Calculated properties

| crystal | space group | case | method | remark | result | observed |
|---|---|---|---|---|---|---|
| Sn2Pd6Sc | P-62m, hexagonal | - | DFT (r2SCAN) | - | a 7.484 Å; cell parameter along the c axis 3.114 Å; volumetric mass density 10.12 g cm⁻³; average nearest-neighbor distance ⟨d_NN⟩ 2.680 Å; closest atom–atom distance 2.663 Å | - |
| VMn2Ge | Fm-3m, cubic | (110) facet, outermost layer VMn2Ge, subsurface VMn2Ge | DFT (r2SCAN) | - | vertical relaxation of surface manganese (negative towards the centre of the slab) 0.15 Å; vertical relaxation of surface vanadium (negative towards the centre of the slab) -0.18 Å; vertical relaxation of surface germanium (negative towards the centre of the slab) -0.07 Å | - |
| SnZnPt | Pnma, orthorhombic | - | DFT (r2SCAN) | - | real permittivity ε′ at 633 nm -14; Im(ε) at 633 nm 8.0 | - |
| CrInTe4 | C2/m, monoclinic | - | r2SCAN+rVV10 | - | EFG V_zz (In) -3.49 ×10²¹ V/m²; In-site field-gradient asymmetry parameter 0.16; In quadrupolar coupling magnitude 65.1 MHz; highest In NQR frequency 10.8 MHz; EFG V_zz (Cr) 1.19 ×10²¹ V/m²; Cr-site field-gradient asymmetry parameter 0.06 | - |
| IrCoAs6 | C2/m, monoclinic | - | DFT (r2SCAN) | - | density of electronic states at ε_F 0.002 per eV per atom | - |
| La5GaSe8 | I-4 | - | r2SCAN+rVV10 and r2SCAN | - | elastic stiffness constant C16 3.9 GPa | - |
| Fe19Ge12 | C2, monoclinic | - | DFT (r2SCAN) | - | shortest Fe–Ge bond length 2.40 Å; nearest-neighbour Fe–Fe distance 2.47 Å | - |
| MgKSb | P4/nmm, tetragonal | free carriers (electrons) | r2SCAN + SOC | - | maximum S²σ/τ at 300 K for abs(S) ≥ 100 μV/K 3.5 ×10¹⁰ W/(m K² s); maximum S²σ/τ at 600 K for abs(S) ≥ 100 μV/K 38 ×10¹⁰ W/(m K² s) | - |
| ordered ZnTe0.75Se0.25 | I-42m, tetragonal | - | DFT (r2SCAN) | - | bulk modulus B_0 53 GPa | - |
| Co2La | P6/mmm, hexagonal | Lu substituting for La (Lu_La), sublattice concentration 1/8 | DFT-PBEsol | - | average DOS within approximately ±0.4 eV of the Fermi level 1.077 states/eV per atom; spin polarization ratio near the Fermi energy -47.94 %; cell spin magnetic moment 10.22 Bohr magnetons; maximum atom-resolved spin moment 0.759 Bohr magnetons | - |
| MoNbHf4C6 | C2/m, monoclinic | - | DFT (r2SCAN) | - | average DOS within approximately ±0.4 eV of the Fermi level 0.247 states/eV per atom | - |
| Al9FeLa | P6_3/mmc, hexagonal | - | DFT (r2SCAN) | metallic, and in good metals electrons carry most of the heat | Pugh's ratio B/G 2.95; longitudinal wave velocity 5.88 km s⁻¹; shear wave velocity 2.84 km s⁻¹; average elastic wave velocity v_m 3.20 km s⁻¹; T_D 367 K; κ_L,min 0.96 W/m·K | - |
| chalcopyrite AlCuS2 | - | free carriers (electrons) | r2SCAN + SOC | - | S at carrier concentration 1e+18 cm⁻³ and T = 300 K -432 μV K⁻¹; S at carrier concentration 1e+19 cm⁻³ and T = 300 K -241 μV K⁻¹; S at carrier concentration 1e+20 cm⁻³ and T = 300 K -104 μV K⁻¹; S at carrier concentration 1e+21 cm⁻³ and T = 300 K -36 μV K⁻¹ | - |
| NaTl3Cu4Te2O12 | C2/m | - | DFT (r2SCAN) | - | separation of the two highest valence bands in the VBM spin channel 0.00 eV | - |
| Au6Si | R-3m, rhombohedral | - | DFT-PBEsol | - | heat of formation 0.08 eV per atom | - |
| VCrO4 | P2/c, monoclinic | - | r2SCAN+U | - | average volume per atom 9.6 Å^3/atom | VCrO4 (Cmcm): volume 11.38 Å³/atom (diffraction) |
| BiHo2Tl3Te6 | C2/m, monoclinic | - | r2SCAN+rVV10 shifted to the HSE06 gap | - | static refractive index n(0) 3.43; ion-clamped dielectric constant 11.8; refractive index at 589 nm 4.56; birefringence Δn at long wavelengths 0.086; birefringence (λ = 589 nm) 0.473; photon energy at which the direct absorption coefficient reaches 1 μm⁻¹ 1.68 eV | - |
| CsRuH2Cl8 | C2/m | - | r2SCAN+rVV10 | - | separation of the two highest valence bands in the VBM spin channel 0.06 eV | - |
| delafossite AlCuO2 | R-3m, rhombohedral | - | DFT-PBEsol | - | average volume per atom 9.9 Å^3/atom | volume 10.04 Å³/atom (diffraction) |
| RbSn2(PO4)3 | R-3 | - | DFT (r2SCAN) | - | elastic stiffness constant C11 107 GPa; elastic stiffness constant C12 12.1 GPa; elastic stiffness constant C13 44.0 GPa; elastic stiffness constant C33 169 GPa; elastic stiffness constant C44 69.6 GPa; elastic stiffness constant C14 -6.4 GPa | - |
| InAlAs (In fraction 0.5)/GaAsSb (Sb fraction 0.5625) heterojunction grown on InP(110) | - | - | HSE06 + SOC | - | conduction band offset of the second layer with respect to the first layer 0.017 eV; valence band offset of the first layer with respect to the second layer -0.741 eV; calculated band gap E_g of the first layer 1.420 eV; calculated band gap E_g of the second layer 0.695 eV | - |
| AlGa8Mg6 | R-3, rhombohedral | - | DFT (r2SCAN) | - | width of the hyperbolic region 0.00 eV; mean interband ε″ (800–2500 nm) 84 | - |
| ordered Hg0.2Cd0.8O | I4/m, tetragonal | - | DFT (r2SCAN) | - | Hg 5d orbital occupancy per atom 9.9; occupied Hg 5d band center relative to the Fermi level -5.52 eV; Cd 4d orbital occupancy per atom 9.9; occupied Cd 4d band center relative to the Fermi level -7.02 eV; O 2p orbital occupancy per atom 5.3; occupied O 2p band center relative to the Fermi level -2.43 eV | - |
| LaTa2O5N | P21 | - | r2SCAN shifted to the HSE06 gap | - | refractive index along the b axis at 589 nm 2.27; refractive index at 589 nm in a direction 3° from the a axis 2.31; refractive index at 589 nm for light polarized nearly perpendicular to the ab plane 2.49 | - |